Calculated properties

Formula & Symmetry & Case & Method & Remark & Result & experiment \\
\hline
BeP2O6 & P43212 & - & r²SCAN+rVV10 & - & cell volume per atom 11.5 Å3/atom & BeP2O6 (P21/c): volume = 11.51 Å³/atom (diffraction) \\
Ac2CdO4 & P42/nmc & - & r²SCAN & - & calculated minimum direct energy gap 2.24 eV & - \\
Na2ZnTe2 & Ibam & - & r²SCAN+rVV10 & without LO-TO splitting & ω_max(Γ) 196 1/cm & - \\
orthorhombic B2 N1 P1 & Pmc2_1 & - & GGA-PBEsol & - & lowest Γ-point phonon frequency excluding acoustic modes (imaginary reported as negative) 241.8 1/cm & - \\
BAs:Ge (N_Ge = 10^20.05 cm⁻³, T_growth = 900 °C, anion share = 0.5) & - & - & r²SCAN & - & base-10 logarithm of the hole concentration per cm³ 20.04; acceptor depth 0.0503 eV; base-10 logarithm of the equilibrium solubility in cm⁻³ 18.61; supersaturation of the dopant 0.682 eV & - \\
rhombohedral K4BeAs2 (potassium beryllium arsenide) & R-3m & - & GGA-PBEsol & - & formation energy from the elements -0.38 eV atom⁻¹ & - \\
ZnTe & F-43m & +0.8% biaxial strain in the (001) plane & SevenNet-l3i5 (machine-learned potential) & without LO-TO splitting & ω_max(Γ) 167 1/cm & unstrained ZnTe (zinc blende, F-43m): highest zone-centre phonon = 177 cm⁻¹ (single crystal, 300 K, off-resonance Raman) \\
tetragonal LiTlO2 (lithium thallium oxide) & I4_1/amd & - & r²SCAN & - & cell volume per atom 11.9 Å3/atom & - \\
K2AgPdCl6 & Fm-3m & - & r²SCAN+rVV10 & - & largest atomic magnetic moment 0.39 Bohr magnetons; magnetic polarization J 0.03 T; absolute spin polarisation at the Fermi level 23 %; FM stabilisation energy against the most favourable competing order 5 meV per magnetic atom & - \\
Nd2Ti2O5S2 & I4/mmm & - & HSE & - & static dielectric constant ε_0 87.6 & - \\
K3Sb4O10(BO3) & P-1 & - & r²SCAN with independent particles and HSE06's gap, at long wavelengths & - & Δn(ω→0) in the IPA 0.019; static refractive index in the independent-particle approximation 1.74 & - \\
tetragonal Hf-Nb-Mo-Sn compound HfNb4MoSn2 & P-4m2 & - & r²SCAN & - & theoretical density 9.81 g/cm³; cohesive energy of the solid 5.73 eV atom⁻¹; DOS at the Fermi level 1.31 per eV per atom & - \\
pyrochlore Lu2V2O7 & - & double counting: following, kelvin: 600 & PBEsol+DMFT at 600 K with no U on the anions, paramagnetic & - & calculated paramagnetic-phase band gap from dynamical mean-field theory 0.2 eV; maximum single-axis long-lived local moment of the paramagnetic phase from DMFT 1.0 Bohr magnetons; maximum DMFT instantaneous local moment √⟨m_z²⟩ 1.60 Bohr magnetons & - \\
LaNiSb & P63/mmc & - & HSE & - & calculated band-gap energy 0.00 eV & - \\
orthorhombic Ca-Cu-Zn compound Ca2CuZn & Amm2 & - & r²SCAN & - & cell volume per atom 25.0 Å3/atom & - \\
hexagonal In2MoS2 (indium molybdenum sulfide) & P-6m2 & - & r²SCAN+rVV10 & - & largest plasma energy ħω_p along any direction 6.19 eV; plasma frequency anisotropy (ω_p,max − ω_p,min) 5.70 eV & - \\
B2 PdCu & Pm-3m & ε_biax = -2.4% in the (001) plane & GGA-PBEsol & - & c-axis resistivity scaling figure of merit (ρ_0λ) 9.094 10⁻¹⁶ Ω m²; strain energy per atom 3.830 meV/atom; mean in-plane stress (negative in compression) -1.485 GPa & - \\
Li2WO4 & Fd-3m & - & r²SCAN & - & electronic part of the relative permittivity at the r²SCAN level 3.19 & - \\
orthorhombic CoRhGe2 (cobalt rhodium germanide) & Pmn2_1 & - & r²SCAN & - & net magnetic moment μ 0.00 μB per atom & - \\
tetragonal CdZn2O3 (cadmium zinc oxide) & I-4m2 & - & PBE+D4 & - & cell volume per atom 13.5 Å3/atom & - \\
B3 beryllium selenide & - & ε_biax = -2.25% in the (001) plane & AM05 & - & calculated min. direct gap 4.492 eV & unstrained BeSe (zincblende, F-43m): smallest direct gap = 5.5 eV (direct gap at zone centre) \\
tetragonal ordered Hf0.5Ti0.5O2 & I-4m2 & - & rSCAN & - & calculated band-gap energy 2.66 eV & Hf0.5Ti0.5O2 (orthorhombic, Pbcn): optical gap = 3.42 eV (nanostructure, nanocrystalline sputtered film, allowed indirect transition, optical transmission) \\
hexagonal Sr-Au compound SrAu5 & P6/mmm & - & r²SCAN & - & cell volume per atom 21.3 Å3/atom & volume = 21.10 Å³/atom (diffraction) \\
orthorhombic F1 Mn1 O1 & Pmmn & - & r²SCAN+rVV10 & - & cell volume per atom 10.8 Å3/atom & - \\